tetragonal AlCrRhO6 (P42nm) / DFT (r2SCAN) / calculated band-gap energy: 0.00 eV
NiBi3 (Im-3) / r²SCAN+rVV10 / heat of formation: 0.01 eV/atom [expt.: NiBi3 (Pnma): formation enthalpy -8.001 kJ/mol (298.15 K, solution calorimetry in liquid Bi)]
trigonal Nb4WC2N3 (P3m1) / r²SCAN+SOC / heat of formation: -0.74 eV/atom
tetragonal BaAgInSn2 (I4mm) / DFT (r2SCAN) / Ba-5d N(EF) per eV per Ba atom: 0.28 / Ag-4d N(EF) per eV per Ag atom: 0.060 / In-5s N(EF) per eV per In atom: 0.045 / In-5p N(EF) per eV per In atom: 0.28 / Sn-5s N(EF) per eV per Sn atom: 0.066 / Sn-5p N(EF) per eV per Sn atom: 0.47